According to DFT (r2SCAN), ScAlSiO₅ [No. 2] has a V/N of 10.8 Å^3/atom.
At the HSE06 with spin–orbit coupling level, ullmannite-type BiIrSe shows a Seebeck coefficient α at 600 K without doping of 170 uV/K and a Seebeck coefficient α at 900 K without doping of 112 uV/K.
According to PET-OMat-S (machine-learned potential), ordered Sn₀.₅Ge₀.₅Se₀.₅Te₀.₅ [No. 160] has a Voigt–Reuss–Hill shear modulus of 16.52 GPa, a VRH Young's modulus of 41.61 GPa, a stiffness matrix element C11 of 65.00 GPa, a stiffness matrix element C12 of 18.86 GPa, a stiffness matrix element C13 of 20.16 GPa and a stiffness matrix element C33 of 29.68 GPa.
According to DFT (r2SCAN), La₂Co₃Sn [No. 166] has a L* value of 77, a redness (a*) of 0.00, a CIELAB b* (+ yellow, − blue) of -3 and a colour coordinate C* (CIELAB) of 3.
According to DFT (r2SCAN), CaGdPTe [No. 160] has an elastic Debye temperature θD of 295.8 K.
According to HSE06 with r2SCAN's spin-orbit shift, a bilayer with PtTeSe on top of W₀.₅Mo₀.₅S₂ has a calculated band gap of the bottom layer of 2.05 eV and a calculated band gap of the top layer of 1.13 eV.
According to DFT (r2SCAN), SrMgInSn₂ [No. 119] has an In 5s electron count per atom (filled states) of 1.2, an In 5s-band center vs. EF (occupied states) of -6.04 eV, an In 5p electron count per atom (filled states) of 2.4, an In 5p-band center vs. EF (occupied states) of -3.48 eV, a Sn 5s electron count per atom (filled states) of 1.6 and a Sn 5s-band center vs. EF (occupied states) of -7.27 eV.
At the DFT (r2SCAN) level, Ba₃Rh₂O₉ [No. 167] shows a B/G of 2.26, a longitudinal speed of sound of 4.49 km s⁻¹, a S-wave velocity VS of 2.37 km s⁻¹, a Debye-averaged speed of sound of 2.65 km s⁻¹, a T_Debye of 325 K and a theoretical minimum κL of 0.87 W/m·K.
At the hybrid DFT (HSE06) level, Ca2Sn3O8 [C2/m] (at 15 GPa) shows a calculated min. direct gap of 5.222 eV.
At the DFT (r2SCAN) level, Fe2Al9 [P21/c] shows a V/N of 14.9 Å^3/atom.
According to DFT (PBEsol), the (11-20) surface of Hf4GaAsN2 [P-6m2] (4.9 Å film) has a γ_surf of 1.94 J/m².
At the DFT (r2SCAN) level, ZrPd₂Pt₅ [No. 69] shows a V/N of 15.7 Å^3/atom.
At the DFT (r2SCAN) level, ordered FeCoNiGa₀.₅Al₀.₅ [No. 115] (remark: metallic, and in good metals electrons carry most of the heat) shows a B/G of 2.11, a longitudinal speed of sound of 6.14 km s⁻¹, a S-wave velocity VS of 3.31 km s⁻¹, a Debye-averaged speed of sound of 3.69 km s⁻¹, a T_Debye of 484 K and a theoretical minimum κL of 1.4 W/m·K.
At the HSE06 with spin–orbit coupling level, electron carriers in strontium orthosilicate (Sr₂SiO₄) [No. 70] shows a peak relaxation-time-normalized power factor at room temperature of 2.7 ×10¹⁰ W/(m K² s), a peak relaxation-time-normalized power factor at 600 K of 7.6 ×10¹⁰ W/(m K² s) and a peak relaxation-time-normalized power factor at 900 K of 14 ×10¹⁰ W/(m K² s).
In the lab, Si0.2Ge0.8 (alloy, Fd-3m) at ambient pressure shows a band gap of 0.86 eV (single crystal). At the DFT (PBEsol) level, ordered Si₀.₂Ge₀.₈ [No. 166] (pressurized to 1.5 GPa) shows a calculated electronic band gap of 0.26 eV.
At the DFT (r2SCAN) level, AgSe [No. 15] shows an Ag 4d electron count per atom (filled states) of 9.6, an Ag 4d-band center vs. EF (occupied states) of -4.34 eV, a Se 4p electron count per atom (filled states) of 4.6 and a Se 4p-band center vs. EF (occupied states) of -3.05 eV.
At the SG4 level, SrCo₂GeP [No. 107] shows an average DOS within approximately ±0.4 eV of the Fermi level of 0.629 states/eV per atom.
Experimentally, Cd0.25Zn0.75Se (alloy, F-43m) has a band gap of 2.46 eV (film, 15 K, photoluminescence). At the r2SCAN+rVV10 level, ordered Cd₀.₂₅Zn₀.₇₅Se [No. 121] shows a calculated electronic band gap of 1.59 eV.
According to r2SCAN+rVV10, the rhodium(111) (Fm3̄m)/titanium trisulfide (001) (P2₁/m) interface has a shortest film–substrate distance of 2.29 angstrom and an interface dipole (ID) of 0.218 eV.
According to PBEsol+D3(BJ), ordered PbZn₁.₅Cd₀.₅O₃ [No. 5] has a calculated electronic band gap of 1.44 eV.
At the r2SCAN with HSE06 band edges level, interstitial H in MgSn(BO3)2 [R-3] (in the growth that favours it most) shows an E_form (EF at midgap) of 1.07 eV.
At the DFT (r2SCAN) level, Pd8Bi2S [Immm] shows a ⟨ε2^inter⟩ (800–2500 nm) of 38.
According to DFT (r2SCAN), CoPd₂ [No. 71] has a ρ_calc of 10.83 g/cm³, a formation energy with respect to competing phases of 31 meV atom⁻¹, an atomization energy per atom of 4.29 eV/atom and an electronic density of states at the Fermi level N(EF) of 0.60 per eV per atom.
At the DFT (r2SCAN) level, CaMgRh [No. 62] shows a Rh 4d electron count per atom (filled states) of 9.1 and a Rh 4d-band center vs. EF (occupied states) of -1.61 eV.
At the DFT (PBEsol) level, ordered Mo₀.₂₅W₀.₇₅N [No. 38] shows a bulk modulus B0 of 395 GPa.
According to r2SCAN+rVV10, CsCuS [Cmcm] (at 300 K) has a median velocity of phonons carrying heat along the best-conducting direction of 1.5 km s⁻¹ and a τ_median of heat carriers along the axis of largest κ of 2.9 ps.
According to r2SCAN+SOC, NbMo4Si [Amm2] (-1% uniaxial strain along [001]) has a V/N of 15.4 Å^3/atom.
At the DFT (r2SCAN) level, the (010) surface of Nb5B6 [Cmmm] shows a γ_surf of 3.37 J/m².
According to DFT (r2SCAN), YCu₂Si₂ [No. 129] has a reflectance at a wavelength of 450 nm of 54 %, a reflectance at a wavelength of 550 nm of 50 %, a reflectance at a wavelength of 633 nm of 49 % and a reflectance at a wavelength of 650 nm of 50 %.
At the r2SCAN+rVV10 level, Agᵢ in Mg₁₀Cd₄SnTe₁₆ [No. 44] shows a V(host + one Ag atom) − V(host) of 27.2 Å3 and a change in total magnetic moment of the cell on adding one Ag atom of 0.00 Bohr magnetons.
According to DFT (r2SCAN), Y2Rh3Au [R-3m] has a L* value of 83, a redness (a*) of -3, a CIELAB b* (+ yellow, − blue) of 3 and a colour coordinate C* (CIELAB) of 4.
At the DFT (r2SCAN) level, Ni₇GeSb₂P₂ [No. 139] shows a resistivity × MFP, worst axis of 118 ×10⁻¹⁶ Ω m².